DFT results

As measured, HfC (Fm-3m) has a formation enthalpy of -209.6 kJ/mol. Within PET-OMat-S (machine-learned potential), rock-salt HfC (Fm-3m) is found to have a formation energy of -1.01 eV/atom.
CaCu₂Si₂ (I4/mmm) was studied in DFT (PBEsol), where its formation energy equals -0.45 eV/atom.
Within r2SCAN+rVV10, Pd₂PtS₆ (P2₁/c) is found to have a formation energy of -0.35 eV/atom.
Experimentally, ZnP2O6 (phase not stated) has a formation enthalpy of -497.9 kcal/mol (single crystal, 298.15 K). Within DFT (r2SCAN), zinc metaphosphate (P1) is found to have a formation energy of -2.18 eV/atom.
Measurements on MgSiO3 (I) find a formation enthalpy of -1548.9 kJ/mol (298.15 K, HF solution calorimetry). MgSiO3 (R-3c) was studied in DFT (r2SCAN), where its formation energy equals -2.80 eV/atom.
Within DFT (PBEsol), SrRhPb3 (P-6m2) is found to have a formation energy of -0.21 eV/atom.
Within DFT (r2SCAN), RhH2 (R-3m) is found to have a formation energy of 0.04 eV/atom.
In the lab, GaP (F-43m) shows a formation enthalpy of -24.9 kcal/mol (sphalerite, 298 K, from cell with black phosphorus, emf). Within DFT (r2SCAN), gallium(III) phosphide is found to have a formation energy of -0.53 eV/atom.
Within DFT (r2SCAN), LiOsAl2 (P4/mmm) is found to have a formation energy of -0.40 eV/atom.
Within DFT (r2SCAN), Tl₂BaF₈ (C2/m) is found to have a formation energy of -2.66 eV/atom.
Within r2SCAN+rVV10, ternary skutterudite Rh2Ge3Se3 (R-3) is found to have a formation energy of -0.56 eV/atom.
Experiment gives Cs2NaYCl6 (Fm-3m) a formation enthalpy of -2400 kJ/mol (ideal cryolite (elpasolite), cubic, single crystal, 298 K, solution calorimetry with thermochemical cycle). double perovskite cesium sodium yttrium chloride was studied in DFT (r2SCAN), where its formation energy equals -2.48 eV/atom.
Within optB86b-vdW, Na₄Bi₂Te (I4/mmm) is found to have a formation energy of -0.55 eV/atom.
LuBiF₆ (Pmn2₁) was studied in DFT (r2SCAN), where its formation energy equals -3.50 eV/atom.
Within rVV10, BAlAsSb (Cm) (remark: doubtful: it includes the strain energy of another functional's geometry) is found to have a formation energy of 0.21 eV/atom.
Within r2SCAN+rVV10, Sc₂ZrAs₂Se₂ (P2₁/m) is found to have a formation energy of -1.58 eV/atom.
Sr2CuO2Br (R-3m) was studied in DFT (r2SCAN), where its formation energy equals -2.28 eV/atom.
Within DFT (PBE), TaNi2 (I4/mmm) is found to have a formation energy of -0.34 eV/atom.
Within DFT (r2SCAN), Sm2Tc2O7 (Fd-3m) is found to have a formation energy of -2.71 eV/atom.
Within DFT (r2SCAN), CuGaAlSbTe2 (Imm2) is found to have a formation energy of -0.33 eV/atom.
Within r2SCAN+D4, As4O4F12 (P-1) is found to have a formation energy of -1.99 eV/atom.
Ni₃Zn₅ (Cmmm) was studied in DFT (r2SCAN), where its formation energy equals -0.20 eV/atom.
Sn₃PbTe₄ (Pm3̄m) was studied in WC, where its formation energy equals -0.33 eV/atom.
AlCrO₃ (R3̄) was studied in DFT (PBE), where its formation energy equals -2.45 eV/atom.